Computed values

* La3TiBi5 (#193): r2SCAN+rVV10 energy above hull (E_hull) 0.0 meV per atom, cohesion energy 4.34 eV atom⁻¹, total density of states (TDOS) at EF 0.33 per eV per atom, band-structure Sommerfeld coefficient γ_band 7.11 mJ/(mol K²), density 9.43 g/cm³, formation energy with SOC -0.972 eV atom⁻¹
* PdTe2 (#12): r2SCAN+rVV10 energy above hull (E_hull) 36 meV per atom, cohesion energy 3.46 eV atom⁻¹, total density of states (TDOS) at EF 0.47 per eV per atom, band-structure Sommerfeld coefficient γ_band 3.33 mJ/(mol K²), density 7.96 g/cm³, formation energy with SOC -0.308 eV atom⁻¹; vs experimental value: PdTe2 (Cd(OH)2 (C6) type, P-3m1): density = 8.33 g/cm³ (single crystal, pycnometry); PdTe2 (P-3m1): formation enthalpy = -75.75 kJ/mol (298.15 K, solution calorimetry); PdTe2 (P-3m1): Sommerfeld coefficient = 6 mJ/(mol K²) (from 0.4 to 3 K, from the normal state's heat capacity, on a single crystal)
* Ca2Ir2P (#15): r2SCAN meta-GGA energy above hull (E_hull) 64 meV per atom, cohesion energy 5.21 eV atom⁻¹, total density of states (TDOS) at EF 0.29 per eV per atom, band-structure Sommerfeld coefficient γ_band 3.35 mJ/(mol K²), density 8.32 g/cm³, formation energy with SOC -0.837 eV atom⁻¹
* CaLaAg (#189): r2SCAN meta-GGA energy above hull (E_hull) 85 meV per atom, cohesion energy 3.09 eV atom⁻¹, total density of states (TDOS) at EF 1.02 per eV per atom, band-structure Sommerfeld coefficient γ_band 7.20 mJ/(mol K²), density 5.09 g/cm³